crystal  space group  system  method  remark  result  observed
cubic RhLaBa2O6  Fm-3m  -  r2SCAN  -  DOS at the Fermi level 0.38 per eV per atom  -
Sr11Ca3  Immm  -  r2SCAN  -  mean Bader effective charge QB of Sr 0.23 e; mean Bader effective charge QB of Ca -0.75 e  -
hexagonal Sn2Ru3Sc3Si  P-62m  -  r2SCAN  -  Sc 3d PDOS at EF (states/eV/Sc atom) 0.27; Ru 4d PDOS at EF (states/eV/Ru atom) 0.39; Sn 5s PDOS at EF (states/eV/Sn atom) 0.008; Sn 5p PDOS at EF (states/eV/Sn atom) 0.17; Si 3p PDOS at EF (states/eV/Si atom) 0.049  -
C2H6NiO6  P21/c  -  r2SCAN+U+rVV10  -  elastic stiffness C44 20.8 GPa; elastic stiffness C55 16.5 GPa; elastic stiffness C66 21.3 GPa; elastic stiffness C15 -8.0 GPa; elastic stiffness C25 -2.6 GPa; elastic stiffness C35 -0.2 GPa  -
tetragonal OsFeO4  I4_1md  couplings: orders-hse06, transition: Néel, kelvin: 300  HSE06 fit to orders, Monte Carlo  classical, and 1050 K with the quantum factor  Néel point from a fit to magnetic orders with the HSE06 hybrid functional 679 K  -
tetragonal TiSiO4  P-42_1m  -  PBEsol  -  atomic volume 9 A^3/atom  -
K4IBrCl2F4  Amm2  -4.5% biaxial strain in the (001) plane  PBEsol  -  lowest zone-center optical phonon frequency (negative if imaginary) 46.96 cm^-1; mean clamped-ion dielectric constant 2.668; mean long-wavelength refractive index 1.633  -
orthorhombic ZnBaGeSe4  Ama2  -  a fit to the RPA's screening (on r2SCAN's bands)  -  inverse screening length 1.18 Å⁻¹  -
rhombohedral MnHgF2  R-3m  -  HSE06  -  theoretical bandgap energy 0.4 eV  -
tetragonal AgTlI2  I4/mcm  -  HSE06  -  ε_inf 5.92; refractive index n 2.43; optical anisotropy Δn 0.055; electronic zero-frequency reflectivity R(0) 0.174; electronic part of the polarisability (αel) 19.5 Å³ per formula unit  -
monoclinic InSc2N  C2/m  -  PET-OMat-S (machine-learned potential)  -  atomic volume 17 A^3/atom  -
orthorhombic AgNi2Ba2  Immm  -  r2SCAN  -  lightness in the CIE L*a*b* color space 76; a* value -1; b* value -1; CIE 1976 a,b chroma 2  -
CsGaZrBr6  P-31c  -  r2SCAN + SOC  -  valence-band spin splitting 0.00 meV; valence-band spin-splitting coefficient α 0.00 eV Å; conduction band spin-splitting energy 0.00 meV; SOC-induced spin-splitting parameter α (conduction band) 0.00 eV Å  -
LaAu5  F-43m  -  HSE12s  -  theoretical bandgap energy 0.0 eV  -
tetragonal CoHf2B2  P4/mbm  -  r2SCAN  -  theoretical band gap in the presence of spin-orbit coupling 0.00 eV  -
hexagonal GaFeGd3S7  P6_3  -  r2SCAN  -  mh (∥ ab) 15 m_0; hole mass parallel to the c-axis 1.7 m_0  -
tetragonal PtTaSr  P4/nmm  -  PBEsol  without LO-TO splitting  highest Γ-point phonon frequency 187 cm^-1  -
C7H5KOS  C2/c  electrons  HSE06 + SOC  -  maximum power factor divided by relaxation time at 300 K 3.7 ×10¹⁰ W/(m K² s); maximum power factor divided by relaxation time at 600 K 6.7 ×10¹⁰ W/(m K² s); maximum power factor divided by relaxation time at 900 K 8.2 ×10¹⁰ W/(m K² s)  -
La2Ni3Si2  -  (001) film, about 12 Å thick (on the ordered crystal's own axes), with Cu for the outermost Ni  r2SCAN  -  average DOS within approximately ±0.2 eV of the Fermi level 0.739 states/eV per atom  -
cubic CrCo3Se4  P-43m  -  r2SCAN+U and HSE06  signs depend on the cell's orientation  piezoelectric constant d11 11.0 pC/N; piezoelectric constant d12 5.9 pC/N; piezoelectric constant d13 -1.2 pC/N; piezoelectric constant d15 33.5 pC/N; piezoelectric constant d24 -0.4 pC/N; piezoelectric constant d26 -7.4 pC/N  -
SrNiIn  C2/m  -  r2SCAN  -  ratio of absorption cross-section to particle volume for a small sphere suspended in water at wavelengths of 400 to 700 nm 25 μm²/μm³; ratio of absorption cross-section to particle volume for a small sphere suspended in water at wavelengths of 700 to 1350 nm 6.0 μm²/μm³  -
monoclinic HfSc2Rb2Te6  C2/m  -  r2SCAN+rVV10 shifted to the HSE06 gap  -  long-wavelength index of refraction 2.77; ε_inf 7.65; index of refraction at 589 nm 3.44; long-wavelength refractive-index anisotropy 0.416; optical anisotropy Δn (589 nm) 0.956; direct optical absorption onset E_onset at 1 μm⁻¹ 1.83 eV  -
CrB-type YGe  Cmcm  -3.6% uniaxial strain along [100]  MS-B86bl  -  average DOS within approximately ±0.2 eV of the Fermi level 0.548 states/eV per atom; avg. Fermi velocity vF 4.335 10⁵ m/s; tension-positive uniaxial stress -4.032 GPa  -
tetragonal RhCaSi3  I4mm  -  r2SCAN  -  Rh 4d orbital occupancy per atom 8.5; mean energy of the filled rhodium 4d states measured from the Fermi level -3.40 eV; Si 3p orbital occupancy per atom 2.9; mean energy of the filled silicon 3p states measured from the Fermi level -3.81 eV  -
tetragonal GaZnCu2Te4  I-4  +1% uniaxial strain along [100]  HSEsol  -  average DOS within approximately ±0.2 eV of the Fermi level 0.391 states/eV per atom  -
orthorhombic PbRaSi2O6  Cmcm  at 300 K  r2SCAN  -  b-axis lattice thermal conductivity of a single 100 nm grain 0.77 W/mK  -
tetragonal Tl2CuAgCl6  I4/mmm  (100) surface plane, 6.9 Å film  PBEsol+DMFT  -  largest local d moment surviving at long times in the paramagnet 0.021 μB; maximum equal-time d-shell moment 0.363 μB  -
triclinic MnSnO5P  P-1  -  r2SCAN+U  -  electron effective mass at 11° from the b axis 0.44 m_0; effective electron mass at 22° to the [10−1] direction 1.5 m_0; electron eff. mass (15° off the (100) normal) 4.6 m_0  -
tetragonal GaPt5P  P4/mmm  -  HSE06  -  theoretical bandgap energy 0.0 eV  -
wolframite-type WMgO4  P2/c  Al_Mg  r2SCAN with HSE06 band edges  further charges may be stable  ZPL position for hole capture by a center of charge 0 3.98 eV; lattice reorganization energy λ (h⁺ capture, initial q = 0) 0.92 eV; mean phonon energy ħω for hole capture at q = 0 81 meV; lower bound on the electron–phonon coupling strength (Huang–Rhys S) for hole capture at defect charge 0 11.3; classical nonradiative hole-trapping barrier (defect charge 0 before capture) 2.54 eV; vertical emission energy for radiative hole capture by the 0 state 3.06 eV  -
tetragonal ordered Mg0.5Hg0.5SnAs2  I-4  at 600 K  r2SCAN+rVV10  -  frequency at 50% cumulative lattice thermal conductivity for 100 nm grains 50 cm^-1; frequency at 90% cumulative lattice thermal conductivity for 100 nm grains 101 cm^-1  -
R-Nb2O5  C2/m  -1.5% biaxial strain in the (100) plane  PBEsol  -  atomic volume 14 A^3/atom  unstrained Nb2O5 (C2/m): volume = 14.64 Å³/atom (diffraction)